First-principles data

Task: estimate the a learned potential, harmonic, on a structure that the potential relaxed and DFT didn't result for Tl2PtBr4 in P4/mmm.
Answer: upper-to-lower edge frequency ratio of the lowest phonon band gap (machine-learning potential, 1 if no gap) 1.16, MLIP zero-point energy E_ZPE 17.8 meV/atom and harmonic lattice entropy at 298 K from ML force field phonons 354.2 J/(mol K)

Q: What does self-consistent phonons (a learned potential corrected by PBEsol, on DFT's structure as the potential relaxed it when warm) give for NaMgAs in P4/nmm (temperature: 300)?
A: The vibrational free energy at 300 K (SCPH, PBEsol-corrected ML potential) is -23.8 meV/atom, the phonon entropy Sph (300 K, SCPH, PBEsol-corrected machine-learning force field) is 102.3 J/(mol K) and the SCPH phonon stabilisation temperature with an interatomic potential corrected to PBEsol is 0.0 K.

Task: estimate the a learned potential, harmonic, on a structure that the potential relaxed and DFT didn't result for K2Ni3Te4 in Fmmm.
Answer: upper-to-lower edge frequency ratio of the lowest phonon band gap (machine-learning potential, 1 if no gap) 1.4, MLIP zero-point energy E_ZPE 23.9 meV/atom and harmonic lattice entropy at 298 K from ML force field phonons 374.4 J/(mol K)

Task: estimate the a learned potential, harmonic, on a structure that the potential relaxed and DFT didn't result for SrCaNi2P2 in P63/mmc.
Answer: upper-to-lower edge frequency ratio of the lowest phonon band gap (machine-learning potential, 1 if no gap) 1.29, MLIP zero-point energy E_ZPE 35.9 meV/atom and harmonic lattice entropy at 298 K from ML force field phonons 180.6 J/(mol K)

Q: What does PET-OMAD-S (machine-learned potential) give for cubic Laves phase CaPd2?
A: The wavenumber of the lowest-lying optical phonon at the Brillouin zone centre (negative if imaginary) is 53.80 cm^-1, the isotropically averaged linear thermal expansion coefficient (TEC) at 300 K is 12.91 ×10⁻⁶ K⁻¹, the mode-averaged Grüneisen parameter at T = 300 K is 1.866, the Cp at 300 K is 73.32 J/(mol K) and the S(298.15 K) is 113.25 J/(mol K).

Task: estimate the PBEsol result for α-titanium (Ti) in P63/mmc.
Answer: wavenumber of the lowest-lying optical phonon at the Brillouin zone centre (negative if imaginary) 126.5 cm^-1, isotropically averaged linear thermal expansion coefficient (TEC) at 300 K 7.448 ×10⁻⁶ K⁻¹, mode-averaged Grüneisen parameter at T = 300 K 1.101, Cp at 300 K 24.32 J/(mol K) and S(298.15 K) 31.76 J/(mol K)
In experiments on it, the linear thermal expansion coefficient is 8.5 10⁻⁶/K (hcp, 298 K), the Grüneisen parameter is 1.09, the heat capacity is 25.2 J/(mol K) (hcp) and the standard entropy is 30.63 J/(mol K) (α, 298 K).

Q: What does PBEsol, quasi-harmonic to first order, at constant pressure give for ZnSn(BO3)2 in R-3?
A: The molar heat capacity Cp at 300 K using the PBEsol functional is 161 J/(mol K).

Task: estimate the PET-OMAD-S (machine-learned potential) result for Cu2ZnGeTe4 in I-42m.
Answer: wavenumber of the lowest-lying optical phonon at the Brillouin zone centre (negative if imaginary) 51.04 cm^-1, isotropically averaged linear thermal expansion coefficient (TEC) at 300 K 8.778 ×10⁻⁶ K⁻¹, mode-averaged Grüneisen parameter at T = 300 K 0.955, Cp at 300 K 193.44 J/(mol K) and S(298.15 K) 328.64 J/(mol K)

Task: estimate the a learned potential, harmonic, at constant volume, on a structure that the potential relaxed and DFT didn't result for Rb2Ag2ZrS4 in C222 (element: Rb).
Answer: MLIP harmonic CV(298 K) 209.7 J/(mol K)

Q: What does self-consistent phonons (a learned potential corrected by r²SCAN, on DFT's structure as the potential relaxed it when warm) give for chalcopyrite CuGaSe2 in I-42d (temperature: 300)?
A: The F_vib(300 K, SCPH, r2SCAN-corrected MLIP) is -30.6 meV/atom, the SCPH phonon entropy Sph(300 K) from an ML potential with an r²SCAN correction is 144.8 J/(mol K), the onset temperature of phonon stability (SCPH, ML potential corrected to r²SCAN) is 0.0 K and the degree of anharmonicity σ at 300 K from SCPH with a machine-learned potential corrected to r2SCAN, neglecting zero-point vibrations is 0.25.

Q: What does PBEsol, harmonic give for BaHgO2 in P63/mmc?
A: The top-to-bottom frequency ratio of the lowest-lying gap in the PBEsol phonon spectrum (1 when there is no gap) is 1.8, the phonon zero-point energy (ZPE) with the PBEsol functional is 41.8 meV/atom and the vibrational entropy at 298 K (PBEsol) is 138.8 J/(mol K).

Q: What does PBEsol give for AlB2-type NbB2 in P6/mmm?
A: The isotropically averaged linear thermal expansion coefficient (TEC) at 300 K is 5.606 ×10⁻⁶ K⁻¹, the mode-averaged Grüneisen parameter at T = 300 K is 1.699, the Cp at 300 K is 49.44 J/(mol K) and the S(298.15 K) is 39.15 J/(mol K).
As measured, it has a linear thermal expansion coefficient of 8 10⁻⁶/K (300 to 1300 K), a heat capacity of 11.445 cal/(mol K) (298 K) and a standard entropy of 37.4 J/(mol K) (hexagonal, 298 K).

Task: estimate the PBEsol result for ordered Si0.25Ge0.75O2 in Immm.
Answer: isotropically averaged linear thermal expansion coefficient (TEC) at 300 K 5.375 ×10⁻⁶ K⁻¹, mode-averaged Grüneisen parameter at T = 300 K 1.245, Cp at 300 K 50.13 J/(mol K) and S(298.15 K) 38.07 J/(mol K)

Q: What does PBEsol with the coupling to phonons give for molybdenum phosphide in P63/mmc?
A: The electronic specific heat coefficient γ is 2.97 mJ/(mol K²).
In the lab, MoP (P-6m2) shows a Sommerfeld coefficient of 2.38 mJ/(mol K²) (from the heat capacity, on a single crystal).

Task: estimate the r²SCAN+rVV10, quasi-harmonic to first order, at constant pressure, with the electrons' part, if any result for NaCl-type lanthanum monosulfide (LaS).
Answer: constant-pressure heat capacity Cp at 300 K computed with the r2SCAN functional 48.0 J/(mol K)
Experimentally, it has a heat capacity of 11.498 cal/(mol K) (298 K).

Q: What does LDA give for c-boron nitride (BN)?
A: The isotropically averaged linear thermal expansion coefficient (TEC) at 300 K is 1.552 ×10⁻⁶ K⁻¹, the mode-averaged Grüneisen parameter at T = 300 K is 0.823, the Cp at 300 K is 15.758 J/(mol K) and the S(298.15 K) is 6.462 J/(mol K).
Experimentally, BN (F-43m) has a linear thermal expansion coefficient of 3.5 10⁻⁶/K (zincblende, 273 to 673 K) and a heat capacity of 14.9 J/(mol K) (cubic, 300 K). Experimentally, BN (phase not stated) has a standard entropy of 15 J/(mol K) (298 K).

Task: estimate the PET-MAD, harmonic (on a structure that the potential relaxed and DFT didn't) result for ordered Cs0.2Rb0.8Br in C2/m.
Answer: upper-to-lower edge frequency ratio of the lowest phonon band gap (machine-learning potential, 1 if no gap) 1, MLIP zero-point energy E_ZPE 12.3 meV/atom, harmonic lattice entropy at 298 K from ML force field phonons 111.6 J/(mol K) and MLIP harmonic CV(298 K) 49.4 J/(mol K)

Task: estimate the r²SCAN+rVV10, harmonic, at constant volume result for zinc hydroxide (Zn(OH)2) in P21.
Answer: CV(298 K) from r2SCAN harmonic phonons 71.0 J/(mol K)
Experimentally, Zn(OH)2 (P212121) has a heat capacity of 17.3 cal/(mol K) (298 K).

Task: estimate the PET-OMAD-S (machine-learned potential) result for ordered Hf0.75Ti0.25N in P4/mmm.
Answer: wavenumber of the lowest-lying optical phonon at the Brillouin zone centre (negative if imaginary) 100.5 cm^-1, isotropically averaged linear thermal expansion coefficient (TEC) at 300 K 7.409 ×10⁻⁶ K⁻¹, linear thermal expansivity normal to the c-axis at 300 K 8.174 ×10⁻⁶ K⁻¹, linear thermal expansivity along c at 300 K 5.878 ×10⁻⁶ K⁻¹, mode-averaged Grüneisen parameter at T = 300 K 1.870 and Cp at 300 K 39.26 J/(mol K)

Task: estimate the r²SCAN, quasi-harmonic to first order, at constant pressure, with the electrons' part, if any result for BaCu2TiSe4 in P2/c.
Answer: constant-pressure heat capacity Cp at 300 K computed with the r2SCAN functional 192.0 J/(mol K)

Q: What does PBE give for silicon (Si) (at 8 GPa)?
A: The mode-averaged Grüneisen parameter at T = 300 K is 0.124, the Cp at 300 K is 19.39 J/(mol K) and the S(298.15 K) is 19.03 J/(mol K).
In the lab, Si (Fd-3m) at ambient pressure shows a Grüneisen parameter of 0.44 (298 K, heat capacity taken from Debye model, expansion and bulk modulus), a heat capacity of 19.9 J/(mol K) (300 K, listed as cv) and a standard entropy of 18.83 J/(mol K) (298.15 K).

Task: estimate the r²SCAN+rVV10, harmonic result for Cs2LiScI6 in Fm-3m.
Answer: r2SCAN vibrational entropy at 298 K 540 J/(mol K), softest cell-doubling zone-boundary phonon in r2SCAN (imaginary frequencies given as negative) 8 cm^-1, max. phonon frequency at q = 0 (r2SCAN, without NAC) 228 cm^-1, ⟨ωph⟩ (r2SCAN) 84 cm^-1, zero-point energy (r2SCAN) 15.6 meV/atom and top-to-bottom frequency ratio of the lowest-lying gap in the r2SCAN+vdW phonon spectrum (set to 1 in the absence of a gap) 1.13

Q: What does PET-OMAD-S (machine-learned potential) give for Hf2Si in I4/mcm?
A: The wavenumber of the lowest-lying optical phonon at the Brillouin zone centre (negative if imaginary) is 98.45 cm^-1, the isotropically averaged linear thermal expansion coefficient (TEC) at 300 K is 9.880 ×10⁻⁶ K⁻¹, the linear thermal expansivity normal to the c-axis at 300 K is 6.124 ×10⁻⁶ K⁻¹, the linear thermal expansivity along c at 300 K is 17.39 ×10⁻⁶ K⁻¹, the mode-averaged Grüneisen parameter at T = 300 K is 1.756 and the Cp at 300 K is 70.59 J/(mol K).

Task: estimate the PET-OMAD-S (machine-learned potential) result for B4As3N in P-43m.
Answer: isotropically averaged linear thermal expansion coefficient (TEC) at 300 K 4.356 ×10⁻⁶ K⁻¹, mode-averaged Grüneisen parameter at T = 300 K 0.940, Cp at 300 K 132.56 J/(mol K) and S(298.15 K) 112.56 J/(mol K)